1. Ca3Ti2O7 in Cmc21, (100) surface, ending in O over Ca: r²SCAN surface energy 0.92 J m-2
2. hexagonal Ba₃MgRh₂O₉ in #194, 600 K: r²SCAN cubic anharmonic force as a percentage of the harmonic force at classical thermal displacements 23, 4ph percentage of the scattering rate of heat-carrying modes 13, Wigner coherence term as a percentage of total κ_L 20
3. hexagonal LaBr3 in P63/m: r2SCAN+rVV10 (remark: without LO-TO splitting) highest optical phonon frequency at Γ 161 cm^-1
4. tetragonal ordered Ba₀.₅Sr₀.₅F₂ in #123: r²SCAN energy separation between the two highest valence bands 0.08 eV
5. AuAgS4 in P2/c: PET-OMAD-S (machine-learned potential) cell volume per atom 19.6 Å^3/atom
6. Sr5P3F in P63/mcm: r2SCAN+rVV10 E_above_hull 0.0 meV per atom, cohesive energy E_c 4.16 eV per atom, density ρ 4.02 g cm⁻³
7. hexagonal ordered WTe₀.₅S₁.₅ in #187: r2SCAN+rVV10 cell volume per atom 19.8 Å^3/atom
8. tetragonal ThCuPO in #129, +2% equibiaxial strain in (110): r²SCAN lattice parameter a 3.903 Å, unit cell dimension c 8.472 Å, density ρ 8.819 g cm⁻³, average nearest-neighbor distance ⟨d_NN⟩ 2.408 Å, distance from phosphorus to the closest atom in its first coordination shell 2.417 Å, d_max from P to its first coordination shell 2.417 Å [experimental value: unstrained ThCuPO (P4/nmm): a = 3.894 Å]
9. orthorhombic Cu₂MnGeSe₄ in #31: r²SCAN elastic shear modulus 24.2 GPa, Young's modulus 64.4 GPa, Poisson's ratio 0.33, density ρ 5.30 g cm⁻³, B 63.6 GPa, universal elastic anisotropy index 0.24 [experimental value: density = 5.26 g/cm³ (orthorhombic, calculated from lattice parameters)]
10. Cu2InGe in P21/m: r²SCAN copper 3d density of states at the Fermi energy per eV per copper atom 0.097, indium 5s density of states at the Fermi energy per eV per indium atom 0.097, indium 5p density of states at the Fermi energy per eV per indium atom 0.29, germanium 4s density of states at the Fermi energy per eV per germanium atom 0.054, germanium 4p density of states at the Fermi energy per eV per germanium atom 0.45
11. monoclinic Pd₄Cu₂Au₃ in #12: r²SCAN worst-axis resistivity scaling figure of merit ρ_0 × λ 14.2 ×10⁻¹⁶ Ω m²
12. rhombohedral Ba₅Sr₂In₅ in #166: r²SCAN average QTAIM atomic volume of Ba 34.1 Å³, average QTAIM atomic volume of Sr 24.7 Å³, average QTAIM atomic volume of In 53.9 Å³
13. triclinic ThP₄O₁₂ in #2: r²SCAN Th 6d orbital occupancy per atom 1.3, band center ε_6d − E_VBM of occupied Th states -4.03 eV, Th 5f orbital occupancy per atom 0.5, band center ε_5f − E_VBM of occupied Th states -2.53 eV, P 3p orbital occupancy per atom 1.1, band center ε_3p − E_VBM of occupied P states -5.70 eV
14. rhombohedral Mg₃MnNi₃Rh in #166: r²SCAN formation enthalpy -0.23 eV per atom
15. Na4HgSe3 in Cc: r2SCAN+rVV10 cell volume per atom 27.9 Å^3/atom
16. rhombohedral Ba₇Bi(BO₃)₆ in #148: r²SCAN rate of change of the band gap with pressure 6.6 meV/GPa, theoretical ∂E_g/∂(ln V) -0.39 eV, theoretical hydrostatic deformation potential of the lowest direct gap (dE/d ln V) -2.09 eV, B 59.9 GPa
17. monoclinic Mn₃NbO₈ in #3: HSE theoretical lowest direct bandgap 2.38 eV, density ρ 5.39 g cm⁻³, energy above the lowest-energy combination of other phases 48 meV per atom
18. Cu(001) on top of Al₂SiO₅(101) (andalusite structure): r2SCAN+rVV10 (remark: this method failed a lab check: a work of adhesion's change between two substrates) work of separation (WoS) 0.84 J m-2, work of adhesion (capped at twice the metal surface energy) 0.84 J m-2, angle of contact 126 degrees
19. Y(SO4)(OH) in P21/c: HSE theoretical lowest direct bandgap 7.56 eV, theoretical SOC-corrected band gap 7.56 eV
20. rhombohedral Na₃Al(SO₄)₃ in #148: r2SCAN+SOC SOC-induced valence-band spin splitting 0.00 meV, valence-band linear Rashba/Dresselhaus spin-splitting coefficient 0.00 eV Å, spin splitting of the conduction band 0.00 meV, spin-splitting coefficient α for conduction electrons 0.00 eV Å
21. triclinic C₁₀H₁₀Cl₂N₆O in #2: r2SCAN+rVV10 cell volume per atom 10.3 Å^3/atom
22. chalcopyrite silver aluminium telluride, positive charge carriers (holes): HSE06+SOC thermoelectric power (TEP) at 600 K with doping of 1e+18 per cubic centimetre 551 uV/K, thermoelectric power (TEP) at 600 K with doping of 1e+19 per cubic centimetre 358 uV/K, thermoelectric power (TEP) at 600 K with doping of 1e+20 per cubic centimetre 191 uV/K, thermoelectric power (TEP) at 600 K with doping of 1e+21 per cubic centimetre 75 uV/K
23. BaCaO2 in Pnma, K on Ba's site: r2SCAN with HSE06 band edges (remark: further charges may be stable) no-phonon line energy for electron trapping by the defect in charge state 0 3.49 eV, relaxation energy E_rel (electron capture, initial charge 0) 0.78 eV, average phonon energy for electron capture in charge state 0 43 meV, lower bound on the Huang–Rhys factor S for electron capture in charge state 0 18.1, classical electron capture barrier ΔE_b (initial charge 0) 2.37 eV, PL band maximum ħω_max for radiative capture of a CBM electron in charge state 0 2.72 eV
24. spinel cadmium indate, positive charge carriers (holes): r2SCAN+SOC (remark: The undoped crystal's own electrons and holes change the coefficient by 10 μV/K or more up to 10¹⁸ per cm³ at 900 K, and the second set's often at heavier doping and lower temperature too. Those values hang on the gap, and on giving electrons and holes the same relaxation time. r2SCAN usually makes a gap too narrow. HSE06 gives these bands a gap of 2.53 eV; The holes are so heavy that they may hop rather than move in bands, which the calculation assumes) maximum power factor divided by relaxation time at 300 K 31 ×10¹⁰ W/(m K² s), maximum power factor divided by relaxation time at 600 K 39 ×10¹⁰ W/(m K² s), maximum power factor divided by relaxation time at 900 K 48 ×10¹⁰ W/(m K² s)